{"formula": "PaUO4", "sg": "I41/amd", "xc": "r²SCAN+U", "volume per atom [Å^3/atom]": 13.7}
{"formula": "trigonal CuLaO2", "sg": "P3m1", "xc": "DFT-r2SCAN", "volume per atom [Å^3/atom]": 15.4, "expt.": "CuLaO2 (R-3m): volume = 18.10 Å³/atom (diffraction)"}
{"formula": "triclinic O10Sn4Ti", "sg": "P-1", "xc": "DFT-r2SCAN", "volume per atom [Å^3/atom]": 11.8}
{"formula": "monoclinic HgI6PdTl2", "sg": "C2/m", "xc": "r²SCAN+SOC", "volume per atom [Å^3/atom]": 40.6}
{"formula": "hexagonal Ba4O9Ta2", "sg": "P6_3/m", "xc": "DFT-r2SCAN", "volume per atom [Å^3/atom]": 17.7, "expt.": "volume = 17.83 Å³/atom (diffraction)"}
{"formula": "monoclinic Co4Sb3SnTi8", "sg": "Cm", "xc": "DFT-PBEsol", "volume per atom [Å^3/atom]": 16.6}
{"formula": "trigonal CaCu2Ga2Sc", "sg": "P-3m1", "xc": "DFT-r2SCAN", "volume per atom [Å^3/atom]": 18.5}
{"formula": "trigonal ClISr", "sg": "P3m1", "xc": "r²SCAN+rVV10", "volume per atom [Å^3/atom]": 37.2}
{"formula": "orthorhombic Al2As4MgSi", "sg": "Pmc2_1", "xc": "DFT-r2SCAN", "volume per atom [Å^3/atom]": 23.1}
{"formula": "orthorhombic Nb3Ni", "sg": "Cmmm", "xc": "DFT-r2SCAN", "volume per atom [Å^3/atom]": 16.1}
{"formula": "Zn2NiPoO6", "sg": "C2/c", "xc": "r²SCAN+U", "volume per atom [Å^3/atom]": 11.5}
{"formula": "Sc6WO12", "sg": "R-3", "case": "-1% uniaxial strain along [1-100]", "xc": "DFT-HSE06", "volume per atom [Å^3/atom]": 11.3, "expt.": "unstrained Sc6WO12 (R-3): volume = 11.64 Å³/atom (diffraction)"}